DFT results

Q: What does DFT (r2SCAN) give for Mg3NbIr4 (P4/mmm)?
A: The density is 12.92 g/cm³, the mean distance to the nearest neighbour is 2.687 Å, the lattice constant a is 4.389 Å, the lattice constant c is 6.236 Å and the mean distance from the Nb site to its 8 nearest neighbours is 2.683 Å.

Task: estimate the r²SCAN + SOC result for VAs2 (C2/m) (remark: The undoped crystal's own electrons and holes change the coefficient by 10 μV/K or more up to 10²¹ per cm³ at 300 K, up to 10²¹ at 600 K and up to 10²¹ at 900 K, and the second set's often at heavier doping and lower temperature too. Those values, of which some even have their sign reversed, hang on the overlap, and on giving electrons and holes the same relaxation time. r2SCAN can close a real gap. HSE06 gives these bands no gap).
Answer: undoped Seebeck coefficient (third, 300 K) 22 μV/K, undoped Seebeck coefficient (third, 600 K) 35 μV/K and undoped Seebeck coefficient (third, 900 K) 46 μV/K

Task: estimate the r²SCAN+rVV10 result for Fr2Cu2HfSe4 (C222).
Answer: field gradient Vzz (Se) 11.8 ×10²¹ V/m² and field gradient's asymmetry (Se) 0.67

Q: What does r²SCAN+rVV10 give for C6H5K2NaO7 (P-1)?
A: The shear modulus is 14.3 GPa, the Young's modulus is 37.2 GPa, the Poisson ratio is 0.30, the density is 2.13 g/cm³, the hydrostatic bulk modulus is 28.4 GPa and the universal anisotropy index is 1.2.

Q: What does DFT (r2SCAN) give for Cu4(NH3)(CN2)2 (P6_3mc)?
A: The formation energy is 0.07 eV per atom.

Task: estimate the DFT (r2SCAN) result for Cl_i in a-Hf16.67Si16.67O66.67 (arithmetic mean over sites, Fermi level at E_V, with respect to molecular Cl2) (remark: the same calculation in HSE06 failed its lab check; a learned potential made the glass).
Answer: formation energy (charge +1) -0.20 eV, formation energy (charge 0) 0.67 eV and formation energy (charge -1) 1.17 eV

Task: estimate the DFT (r2SCAN) result for CaHPO4 (P1).
Answer: distance to the next valence band 0.09 eV

Q: What does r²SCAN+rVV10 with HSE06 band edges give for N_Se in HgCd2Te2Se (Cmc2_1) (in the growth regime where the defect forms most readily)?
A: The formation energy with Fermi level in mid gap is 3.52 eV.

As measured, LiZnP (F-43m) has a volume of 16.08 Å³/atom (diffraction).
Task: estimate the hybrid DFT (HSE06) result for LiZnP (Cmc2_1).
Answer: volume 15.2 Å³ per atom

Q: What does r²SCAN with HSE06 band edges give for Zn_Cu in stannite-type CuZn2InS4 (in the growth regime where the defect forms most readily)?
A: The formation energy with Fermi level in mid gap is 0.11 eV.

Task: estimate the DFT (r2SCAN) result for Ni4Pt (Imma).
Answer: nearest neighbours (Ni–Ni) 2.31 Å and nearest neighbours (Ni–Pt) 2.51 Å

Q: What does PBEsol+U give for Cu2MnZrS4 (Fmm2)?
A: The electron effective mass is 0.63 electron masses.

Task: estimate the r²SCAN with HSE06 band edges result for N_O in SrGa2O4 (P2_1/c) (at (0.15, 0.24, 0.08) on a 4e lattice site).
Answer: transition level below conduction band (+3/+2) 4.58 eV, transition level above valence band (0/-1) 2.99 eV and transition level below conduction band (0/-1) 1.95 eV

Q: What does r²SCAN+D4 give for Ga2SeS (P-3m1)?
A: The shear modulus is 21 GPa and the Young's modulus is 51 GPa.

Q: What does r²SCAN + SOC give for mobile electrons in MgZnSn2As4 (I-4) (remark: The undoped crystal's own electrons and holes change the coefficient by 10 μV/K or more up to 10¹⁸ per cm³ at 900 K, and the second set's often at heavier doping and lower temperature too. Those values hang on the gap, and on giving electrons and holes the same relaxation time. r2SCAN usually makes a gap too narrow. HSE06 gives these bands a gap of 0.93 eV)?
A: The Seebeck coefficient at 900 K (doping 1e+18 per cm³) is -292 μV/K, the Seebeck coefficient at 900 K (doping 1e+19 per cm³) is -182 μV/K and the Seebeck coefficient at 900 K (doping 1e+20 per cm³) is -134 μV/K.

Task: estimate the DFT (r2SCAN) result for Mo6Cr7 (R-3m).
Answer: bulk modulus 272 GPa